DFT results

Task: estimate the r2SCAN meta-GGA result for Nb2VRu3 [Pmma, orthorhombic].
Answer: volume 15.0 Å³ per atom

Q: What does vdW-DF2 give for BaGa2Se4 [Cccm, orthorhombic] (+0.75% equibiaxial strain in (010))?
A: The volume is 32.6 Å³ per atom.

Q: What does r2SCAN meta-GGA give for ZrCuAg2 [I4/mmm]?
A: The volume is 17.1 Å³ per atom.

Task: estimate the DFT (PBEsol) result for InGaAl5Sb7 [R3m, rhombohedral].
Answer: volume 29.8 Å³ per atom

Task: estimate the r2SCAN meta-GGA result for Hf2TlC [P63/mmc].
Answer: volume 17.8 Å³ per atom

Q: What does r2SCAN meta-GGA give for Pd9AuIn2 [P4/mmm]?
A: The volume is 15.8 Å³ per atom.

Q: What does r2SCAN+rVV10 give for IrAsCl2 [P3m1, trigonal]?
A: The volume is 21.8 Å³ per atom.

Task: estimate the HISS result for Nb5Fe [P4/mmm, tetragonal] (+1.6% equibiaxial strain in (001)).
Answer: volume 17.4 Å³ per atom

Task: estimate the r2SCAN+rVV10 result for BaSrIrSi [R3m, rhombohedral].
Answer: volume 32.8 Å³ per atom

Task: estimate the DFT (PBEsol) result for PtAuAs2 [P-3m1, trigonal].
Answer: volume 18.9 Å³ per atom

Q: What does MACE-MPA-0 (machine-learned potential) give for Y4PtAl3 [Pmm2, orthorhombic] (-1.5% equibiaxial strain in (010))?
A: The volume is 23.8 Å³ per atom.

Task: estimate the r2SCAN+rVV10 result for CsCu2VS4 [Ama2].
Answer: volume 23.3 Å³ per atom

Q: What does r2SCAN+rVV10 give for a random alloy of ZnSnSbAs [I-42d]?
A: The volume is 27.9 Å³ per atom.

Task: estimate the r2SCAN+rVV10 result for TbSb3S6 [P21/m, monoclinic].
Answer: volume 24.4 Å³ per atom

Task: estimate the PET-OMat-S (machine-learned potential) result for Tl3TaSe4 [I-43m, cubic].
Answer: volume 32.9 Å³ per atom

Task: estimate the r2SCAN+rVV10 result for CrS2 [C2/m].
Answer: volume 17.6 Å³ per atom

Q: What does CHGNet 0.3.0 (machine-learned potential) give for Sc3CoPt2 [P4/mmm, tetragonal] (at p = 4 GPa) (remark: doubtful: it relaxed to a cell whose proportions differ from the given one's by over 8%)?
A: The volume is 16.7 Å³ per atom.

Q: What does r2SCAN meta-GGA give for ZrIr6Al5 [Cmmm, orthorhombic]?
A: The volume is 14.3 Å³ per atom.

Q: What does r2SCAN meta-GGA give for Mg3Pd4Cu [R-3m, rhombohedral]?
A: The volume is 14.9 Å³ per atom.

Q: What does r2SCAN+rVV10 give for Ag3ReCl8 [C222, orthorhombic]?
A: The volume is 24.6 Å³ per atom.

Q: What does r2SCAN meta-GGA give for La2GeSi3 [Pmm2, orthorhombic]?
A: The volume is 22.4 Å³ per atom.

Task: estimate the r2SCAN meta-GGA result for BaSc(BO3)2 [C2/c, monoclinic].
Answer: volume 13.4 Å³ per atom

Task: estimate the r2SCAN meta-GGA result for CsCoRhS3 [P21/m, monoclinic].
Answer: volume 22.8 Å³ per atom

Q: What does r2SCAN meta-GGA give for Ca3Au2Ga [P4/mmm, tetragonal]?
A: The volume is 23.8 Å³ per atom.

Task: estimate the r2SCAN meta-GGA result for FePd6Bi [Fm-3m].
Answer: volume 15.8 Å³ per atom

Task: estimate the HSE06+D3 result for MoSe7F48 [R-3, rhombohedral].
Answer: volume 14.7 Å³ per atom

Q: What does r2SCAN meta-GGA give for α-V4As3 [Cmcm, orthorhombic]?
A: The volume is 15.3 Å³ per atom.
Experiment gives V4As3 (C2/m) a volume of 15.09 Å³/atom (diffraction).

Task: estimate the GFN1-xTB (tight binding) result for NbWSSe3 [P3m1, trigonal] (-0.8% equibiaxial strain in (0001)) (remark: doubtful: it relaxed to a cell whose proportions differ from the given one's by over 8%).
Answer: volume 17.6 Å³ per atom

Task: estimate the HSE06+D3(BJ) result for SnPt2S2Se4 [C2/m, monoclinic].
Answer: volume 20.3 Å³ per atom

Q: What does DFT (PBEsol) give for NaFeS3 [R-3, rhombohedral] (-1% equibiaxial strain in (0001))?
A: The volume is 18.4 Å³ per atom.

Q: What does r2SCAN meta-GGA give for Sc2Rh3Ga [R-3m, rhombohedral]?
A: The volume is 16.2 Å³ per atom.

Task: estimate the r2SCAN meta-GGA result for filled skutterudite NpFe4P12.
Answer: volume 13.7 Å³ per atom